Calculated properties

| Crystal | Symmetry | Case | Method | V/N [Å³ per atom] | lab value |
|---|---|---|---|---|---|
| In3Au2Pd | Cmmm, orthorhombic | (100) in-plane biaxial strain of -1% | r2SCAN | 21.5 | - |
| rock-salt TiN | Fm-3m | - | PW91 | 9.6 | volume 9.51 Å³/atom (diffraction) |
| Al2InP2As | I-4m2, tetragonal | (001) in-plane biaxial strain of -1.5% | GFN1-xTB (tight binding) | 22.6 | - |
| FeIBr | P2221 | - | r2SCAN+rVV10 | 32.8 | - |
| InSc2 | P63/mmc, hexagonal | - | r2SCAN | 23.0 | - |
| Pb2TeI2 | R-3m, rhombohedral | - | HSE06+D3 | 37.2 | - |
| BiNa6H2Br | Fm-3m, cubic | - | r2SCAN+rVV10 | 20.9 | - |
| InLiSi2O6 | Cc, monoclinic | - | r2SCAN | 19.5 | InLiSi2O6 (C2/c): volume 11.19 Å³/atom (diffraction) |
| ZrCdRbF7 | Cmcm, orthorhombic | - | r2SCAN | 16.1 | - |
| GaBeCa | P-6m2, hexagonal | - | PBEsol | 18.7 | - |
| orthorhombic zinc silicon nitride | - | - | r2SCAN | 10.3 | - |
| AuCsCl3 | I-42m, tetragonal | NSP calculation | r2SCAN+rVV10 | 36.3 | AuCsCl3 (Fm-3m): volume 28.61 Å³/atom (diffraction) |
| MoB2 (molybdenum diboride) | P63/mmc, hexagonal | - | PBEsol | 9.4 | MoB2 (P6/mmm): volume 8.36 Å³/atom (diffraction) |
| GaAgSeS | I212121, orthorhombic | - | HSE06 | 23.4 | - |
| Cd2Pt4Gd | I4/mmm, tetragonal | - | r2SCAN | 18.5 | - |
| fluorite-type NbH2 | Fm-3m | -1.2% uniaxial strain along [001] | r2SCAN | 7.8 | unstrained NbH2 (Fm-3m): volume 7.92 Å³/atom (diffraction) |
| NiFeF6 | C2/m | - | r2SCAN+U | 12.8 | - |
| As4Te5I2 | R-3m, rhombohedral | - | r2SCAN+D4 | 30.8 | - |
| MoTaN2 | P-6, hexagonal | +2% uniaxial strain parallel to [11-20] | PET-OMat-S (machine-learned potential) | 11.2 | - |
| FeCuK2F6 | I4/mmm, tetragonal | - | r2SCAN | 13.7 | - |
| VMnTl2Cl6 | Fm-3m, cubic | - | PBE | 25.1 | - |
| Ga7As5Se2Br2 | Imm2, orthorhombic | - | r2SCAN+rVV10 | 24.6 | - |
| rock-salt CaO | Fm-3m | +3.6% biaxial strain in the (001) plane | PBEsol | 14.4 | unstrained CaO (Fm-3m): volume 13.97 Å³/atom (293 K, diffraction) |
| ScRbBr3 | P63/mmc, hexagonal | - | r2SCAN+rVV10 | 30.8 | - |